Simulation summary

When LaRh4Sn [F-43m] is calculated with r2SCAN meta-GGA, the La 5d PDOS per atom integrated over occupied states is 2.4, the centre of gravity of the occupied La 5d states with respect to the Fermi energy is -2.57 eV, the La 4f PDOS per atom integrated over occupied states is 0.2, the centre of gravity of the occupied La 4f states with respect to the Fermi energy is -1.68 eV, the Rh 4d PDOS per atom integrated over occupied states is 8.3 and the centre of gravity of the occupied Rh 4d states with respect to the Fermi energy is -2.20 eV. We ran HSE06 hybrid DFT on PbSbO2Br [Cmcm] and found that its calculated band-gap energy is 2.8 eV. As measured, PbSbO2Br (alloy, I4/mmm) has a band gap of 2.67 eV (UV/Vis diffuse reflectance). When Ba2FeScAsO3 [P4/nmm] is calculated with r2SCAN meta-GGA, the distance to the convex hull is 0.0 meV per atom, the cohesive energy is 5.56 eV per atom and the density ρ is 5.71 g cm⁻³. We ran r2SCAN+rVV10 on Tl3PmAc2Se6 [C2/m] (remark: 4f levels left out) and found that its distance to the convex hull is 25 meV per atom, its density ρ is 7.18 g cm⁻³ and its SOC-corrected formation energy is -1.578 eV per atom. We ran r2SCAN meta-GGA on NbFeGe [P4/nmm] and found that its calculated band-gap energy is 0.0 eV. We ran r2SCAN meta-GGA on RbLaPtO3 [C2/m] and found that its valence-band separation E_v1 − E_v2 is 0.26 eV. We ran r2SCAN meta-GGA on Ti2Ag [I4/mmm] and found that its L* (CIELAB colour) is 82, its a* coordinate in CIELAB color space is -2, its colour coordinate b* is 1 and its chroma in the CIE L*a*b* colour space is 2. We ran rVV10 on C48H20Cl4 [P-1] and found that its d_max from H to its first coordination shell is 1.091 Å. When SbAsP2 [Cm] is calculated with r2SCAN+rVV10, the modulus of the arsenic nuclear quadrupole coupling e²Qq/h is 112 MHz and the maximum arsenic nuclear quadrupole resonance (NQR) frequency is 56.9 MHz. When Sc3ZnGa2 [P-3m1] is calculated with r2SCAN meta-GGA, the bulk modulus K is 85 GPa. When La3Ni3Ir [Cmcm] is calculated with r2SCAN meta-GGA, the N(E_F) is 0.70 per eV per atom. We ran r2SCAN+rVV10 shifted to the HSE06 gap on Fr2NbSCl5 [I4mm] and found that its refractive index extrapolated to infinite wavelength is 1.96, its electronic part of the relative permittivity (ε_el) is 3.83, its refractive index n (λ = 589 nm) is 2.04, its optical birefringence (λ → ∞) is 0.173, its Δn(589 nm) is 0.231 and its V_d is 14. When In2Al3P4Sb [R3m] is calculated with DD-r2SCANH+SOC, the calculated band-gap energy is 1.3 eV. When Rb2CaCdP2 [Ibam] is calculated with r2SCAN+rVV10, the modulus of the calcium nuclear quadrupole coupling e²Qq/h is 2.71 MHz, the maximum calcium nuclear quadrupole resonance (NQR) frequency is 0.579 MHz, the V_zz(Cd) is -3.21 ×10²¹ V/m², the Cd quadrupolar asymmetry parameter η_Q is 0.78, the V_zz(P) is -5.32 ×10²¹ V/m² and the P quadrupolar asymmetry parameter η_Q is 0.60. When Hf5Ga3 on SiGe(110) is calculated with r2SCAN with HSE06 band edges (remark: this method failed its lab check), the n-type Schottky barrier height is 0.55 eV and the p-type Schottky barrier height is 0.49 eV. We ran r2SCAN meta-GGA on YBi(AsO4)2 [I-4m2] and found that its distance to the convex hull is 13 meV per atom, its cohesive energy is 4.92 eV per atom, its density ρ is 5.83 g cm⁻³ and its SOC-corrected formation energy is -1.963 eV per atom. We ran r2SCAN with spin–orbit coupling on hole-type charge carriers in SiAsSe [Pnna] and found that its Seebeck coefficient (1e+18 cm⁻³ doping, 600 K) is 729 μV K⁻¹, its Seebeck coefficient (1e+19 cm⁻³ doping, 600 K) is 531 μV K⁻¹, its Seebeck coefficient (1e+20 cm⁻³ doping, 600 K) is 333 μV K⁻¹ and its Seebeck coefficient (1e+21 cm⁻³ doping, 600 K) is 141 μV K⁻¹. We ran HSE06 hybrid DFT on a H interstitial (H_i) in BeAs2 [C2/c] (remark: further charges may be stable) and found that its (-/+) charge transition level above the VBM is 0.74 eV and its (-/+) charge transition level below the CBM is 0.27 eV. When hole-type charge carriers in Zr3O3N2 [Cm] is calculated with HSE06 with spin–orbit coupling, the maximum S²σ/τ at room temperature is 22 ×10¹⁰ W/(m K² s), the maximum S²σ/τ at 600 K is 28 ×10¹⁰ W/(m K² s) and the maximum S²σ/τ at 900 K is 28 ×10¹⁰ W/(m K² s). We ran r2SCAN meta-GGA on CoPaON [P4/mmm] and found that its Co 3d PDOS per atom integrated over occupied states is 7.7, its centre of gravity of the occupied Co 3d states with respect to the Fermi energy is -2.89 eV, its Pa 6d PDOS per atom integrated over occupied states is 2.1, its centre of gravity of the occupied Pa 6d states with respect to the Fermi energy is -5.08 eV, its Pa 5f PDOS per atom integrated over occupied states is 1.6 and its centre of gravity of the occupied Pa 5f states with respect to the Fermi energy is -3.19 eV. We ran HSE06 hybrid DFT on interstitial Ag diffusion in WS2 [P63/mmc] (bulk 2H, q = +1) and found that its migration barrier within the (0 0 1) plane is 0.48 eV. When La3Rh2Al9 [Immm] is calculated with r2SCAN meta-GGA, the La 5d PDOS per atom integrated over occupied states is 2.4, the centre of gravity of the occupied La 5d states with respect to the Fermi energy is -2.25 eV, the La 4f PDOS per atom integrated over occupied states is 0.2, the centre of gravity of the occupied La 4f states with respect to the Fermi energy is -1.54 eV, the Rh 4d PDOS per atom integrated over occupied states is 8.4 and the centre of gravity of the occupied Rh 4d states with respect to the Fermi energy is -2.59 eV. When Sr2YUO6 [P21/c] is calculated with r2SCAN+U, the modulus of the U atomic spin moment with SO coupling is 0.84 Bohr magnetons and the total spin moment (SOC included) is 0.95 μB per formula unit. We ran r2SCAN meta-GGA on V4Cr2Ga3C3 [C2/c] and found that its ρ × λ (worst axis) is 56.1 ×10⁻¹⁶ Ω m².